rutile O₂Sn in No. 136 / PBE0 / calculated band gap: 3.38 eV; vs observed: band gap = 3.6 eV (tetragonal)
γ-CuI in No. 216 / HSE / calculated band gap: 2.67 eV; vs observed: band gap = 2.95 eV (298 K)
CaCuSb2 in P4/nmm / r²SCAN+rVV10 / calculated band gap: 0.00 eV
Al4Ga2As3I3 in Cm / rVV10 / calculated band gap: 0.00 eV
AlGeO₅Y in No. 55 / DD-RSH-CAM with spin-orbit coupling / calculated band gap: 7.48 eV
Tl2HgSnSe4 in I-42m / HSE / calculated band gap: 1.13 eV; vs observed: band gap = 1.26 eV
B₂C₄La in No. 65 / r²SCAN / calculated band gap: 0.00 eV
InCr3V2S8 in Cm / r²SCAN / calculated band gap: 0.00 eV
PtI2 in C2/m / HSE / calculated band gap: 1.46 eV
In2AlP2Sb in I-4m2 / GGA-PBEsol / calculated band gap: 0.38 eV
NbS₄ in No. 12 / HSEsol / calculated band gap: 0.00 eV
γ-N₅P₃ in No. 44, -1.2% [001] uniaxial strain / HSE06@PBE / calculated band gap: 4.17 eV; vs observed: N5P3 (amorphous): optical gap = 5.1 eV (film, approximate value)
ordered Cd₀.₅Zn₀.₅S in No. 115 / GW (G₀W₀@PBE) / calculated band gap: 2.30 eV
C in No. 227, (001) biaxial strain, ε = +1.6% / GGA-PBE / calculated band gap: 3.61 eV; vs observed: unstrained C (diamond II, Fd-3m): band gap = 5.47 eV
NaLa(O2)2 in I-42d / r²SCAN / calculated band gap: 3.93 eV
Ba₂I₂O in No. 84 / HSE / calculated band gap: 3.61 eV
cubic NZr, (001) biaxial strain, ε = +1.2% / GGA-PBE / calculated band gap: 0.00 eV; vs observed: unstrained NZr (Fm-3m): band gap = 0 eV (a metal, no gap)
Cd₃O₆Te in No. 148 / DD-r²SCANH with spin-orbit coupling / calculated band gap: 3.50 eV
As₂Ge₂O in No. 36 / HSEsol / calculated band gap: 1.31 eV
In4NP2As in R3m, (11-20) surface, 6.1 Å film / DFT-LDA / calculated band gap: 0.47 eV
BF₄Hg₂ in No. 164 / HSE / calculated band gap: 0.34 eV
MoN₂V in No. 187 / r²SCAN / calculated band gap: 0.00 eV
fcc Ca / GGA-PBE / calculated band gap: 0.00 eV; vs observed: band gap = 0 eV (a metal, no gap)
F₄InTl in No. 51 / HSE / calculated band gap: 4.50 eV